GGA-PBEsol gives Li2MgZnAs2 (P-4m2) a lowest optical phonon at the zone centre (negative if imaginary) of 98.04 cm⁻¹.
r2SCAN+rVV10 shifted to the HSE06 gap predicts that KAtBr2 (R-3m, no. 166) has a calculated onset above band gap of 0.67 eV, a direct absorption at 589 nm of 0.00 per μm and an efficiency of an ideal solar cell 0.5 μm thick by direct absorption of 3.9 %.
HSE06 + SOC predicts that holes in Li8N2Se (I41md) has a Seebeck coefficient at 900 K (doping 1e+18 per cm³) of 854 μV/K, a Seebeck coefficient at 900 K (doping 1e+19 per cm³) of 656 μV/K, a Seebeck coefficient at 900 K (doping 1e+20 per cm³) of 457 μV/K and a Seebeck coefficient at 900 K (doping 1e+21 per cm³) of 258 μV/K.
r2SCAN + SOC gives hole carriers in cadmium diphosphate (P-1, no. 2) a highest power factor over relaxation time (300 K) of 9.5 ×10¹⁰ W/(m K² s), a highest power factor over relaxation time (600 K) of 19 ×10¹⁰ W/(m K² s) and a highest power factor over relaxation time (900 K) of 21 ×10¹⁰ W/(m K² s).
HSE06+D3 predicts that indium(II) selenide (C2/m, no. 12) (ε_[001] = -3%, uniaxial) has a calculated band gap of 1.84 eV. As measured, unstrained InSe (phase not stated) has a band gap of 1.3 eV (300 K).
r2SCAN+rVV10 predicts that UHSI (R3m, no. 160) has a volume of 23.2 Å³ per atom.
r2SCAN+rVV10 predicts that the Ir(111) [Fm-3m]/BaMg2Sb2(10-11) [P-3m1] interface, lattice match 2 (remark: this method failed a lab check: work of separation) has a work of separation of 1.83 J/m².
r2SCAN+rVV10 predicts that Fr2LiSbAt6 (Fm-3m, no. 225) has a volume of 45.6 Å³ per atom.
HSE06 gives Rb2Nd(NO3)5·4H2O (Cc) (remark: 4f levels left out) a calculated least direct gap of 5.65 eV.
LDA gives Lu3PBi2 (P-3m1, no. 164) (biaxial ε_∥ = -2.25%, (0001) plane) a density of states within about 0.2 eV of the Fermi level of 0.253 states/eV per atom.
GGA-PBEsol predicts that titania (Pmmn, no. 59) has a lowest optical phonon at the zone centre (negative if imaginary) of 96.75 cm⁻¹ and a mean electronic relative permittivity of 5.510. In experiments on TiO2 (rutile, P42/mnm), the electronic permittivity is 7.33 (low temperature).
r2SCAN+rVV10 predicts that Ba2YCu3O7 (Pmmm) has a shear modulus of 69 GPa and a Young's modulus of 176 GPa. In experiments on it, the shear modulus is 63.09 GPa (powder, 0 K, ultrasonic pulse-echo) and the Young's modulus is 157.9 GPa (powder, 0 K, ultrasonic pulse-echo).
r2SCAN shifted to the HSE06 gap + SOC gives Cs3Y2BiSe6 (C2/m, no. 12) a calculated onset above band gap of 0.03 eV, an onset of direct absorption at 10 per μm of 2.74 eV, a direct absorption at 589 nm of 0.00 per μm and an efficiency of an ideal solar cell 0.5 μm thick by direct absorption of 8.7 %.
r2SCANh predicts that Li11CuZr4Nb4Te8O48 (P1, no. 1) has a calculated band gap of 1.86 eV.
r2SCAN + SOC gives BIT (I4/mmm, no. 139) a undoped Seebeck coefficient with scattering by density of states (900 K) of -481 μV/K.
r²SCAN predicts that Ta3V2W4 (P-3m1, no. 164) has a nearest neighbours (V–W) of 2.67 Å and a nearest neighbours (Ta–W) of 2.70 Å.
HSE06 predicts that AgZrNS (Pmmn, no. 59) has a calculated band gap of 2.28 eV.
r2SCAN+rVV10 predicts that ZrPS4Cl (P-1, no. 2) has an energy of formation of -1.08 eV per atom.
DD-r2SCANH predicts that wurtzite aluminium antimonide (biaxial ε_∥ = +0.75%, (0001) plane) has a calculated smallest direct gap of 1.611 eV. Experimentally, unstrained AlSb (F-43m) has a smallest direct gap of 2.3 eV.
r2SCAN + SOC predicts that C20H20N10NiO2S4 (P-1) has a valence split off energy of 0.15 eV, a valence spin splitting of 0.00 meV, a valence spin splitting coefficient α of 0.00 eV Å, a conduction spin splitting of 0.00 meV and a conduction spin splitting coefficient α of 0.00 eV Å.
r²SCAN predicts that Ti2Zn5Al (Pbam, no. 55) has a plasma frequency of 3.91 eV, a rms Fermi velocity of 4.21 ×10⁵ m/s, a resistivity times mean free path of 15.3 ×10⁻¹⁶ Ω m², a lowest plasma frequency of 3.70 eV, a highest plasma frequency of 4.11 eV and a resistivity times mean free path along best axis of 13.6 ×10⁻¹⁶ Ω m².
r²SCAN predicts that Sc3GaAl (Cmcm, no. 63) has a states at the Fermi level per eV per atom of its element (Sc 3d) of 0.58, a states at the Fermi level per eV per atom of its element (Ga 4s) of 0.013, a states at the Fermi level per eV per atom of its element (Ga 4p) of 0.17 and a states at the Fermi level per eV per atom of its element (Al 3p) of 0.21.
r2SCAN+rVV10 gives RbSr2USe5 (Immm, no. 71) an energy of formation of -1.78 eV per atom.
r2SCAN+rVV10 gives KLiSrI4 (P21/m, no. 11) a nearest neighbours (Li–I) of 2.66 Å, a nearest neighbours (Sr–I) of 3.27 Å and a nearest neighbours (K–I) of 3.41 Å.